Computed values

According to PBEsol, LaCoBi2 (P4/nmm) has a density of states within about 0.2 eV of the Fermi level of 0.631 states/eV per atom, a spin polarisation near the Fermi level of 0.63 %, a largest spin moment on one atom of 0.969 μB, a magnetocrystalline anisotropy (positive for an easy axis) of 0.034 meV/atom, a magnetocrystalline anisotropy per volume (positive for an easy axis) of 0.220 MJ/m³ and an orbital moment of the most magnetic element of 0.114 μB. At the r²SCAN level, a La4RhPd(101) slab (No. 124) (9.5 Å thick layer) shows a density of states within about 0.2 eV of the Fermi level of 0.991 states/eV per atom. At the r²SCAN level, HfZrN2 (No. 194) shows a density of states within about 0.2 eV of the Fermi level of 0.073 states/eV per atom. According to HSE06, the (110) surface of Sr3In4Ge2 (C2/m) (12.9 Å film) has a density of states within about 0.2 eV of the Fermi level of 0.182 states/eV per atom. According to OFR2, Sb2Te3 (antimony telluride) (No. 166) (under biaxial strain of +1.5% in the (10-10) plane, other dimensions fixed) has a density of states within about 0.2 eV of the Fermi level of 0.292 states/eV per atom. At the LDA level, FeNi2Ga (P4/mmm) shows a density of states within about 0.2 eV of the Fermi level of 0.931 states/eV per atom, a mean Fermi velocity of 1.928 10⁵ m/s, a spin polarisation near the Fermi level of -72.37 %, a largest spin moment on one atom of 2.288 μB, a magnetocrystalline anisotropy (positive for an easy axis) of 0.069 meV/atom and a magnetocrystalline anisotropy per volume (positive for an easy axis) of 1.017 MJ/m³. According to SCAN+rVV10, L10 iron platinum (No. 123) has a density of states within about 0.2 eV of the Fermi level of 0.578 states/eV per atom, a mean Fermi velocity of 5.737 10⁵ m/s, a spin polarisation near the Fermi level of -51.17 % and a largest spin moment on one atom of 3.209 μB. In the lab, FePt (P4/mmm) shows an ordered moment of 2.8 μB (for Fe, by neutron diffraction, on a bulk sample). At the HSE06 level, Au3Cu7 (No. 12) shows a density of states within about 0.2 eV of the Fermi level of 0.222 states/eV per atom. According to BLYP, Ir3GaC (No. 221) has a density of states within about 0.2 eV of the Fermi level of 0.849 states/eV per atom. At the MVS level, isoferroplatinum (FePt3) ((001) biaxial strain, ε = -1.6%) (remark: not the ground state) shows a density of states within about 0.2 eV of the Fermi level of 0.611 states/eV per atom, a mean Fermi velocity of 4.451 10⁵ m/s, a spin polarisation near the Fermi level of -53.11 % and a largest spin moment on one atom of 3.502 μB. As measured, unstrained FePt3 (Pm-3m) has an ordered moment of 3.3 μB (for Fe). At the HSE12 level, a PtNiZn3(010) slab (No. 15) (13.6 Å thick layer) shows a density of states within about 0.2 eV of the Fermi level of 0.221 states/eV per atom. At the HSE06 level, Sc5C (No. 166) shows a density of states within about 0.2 eV of the Fermi level of 1.019 states/eV per atom.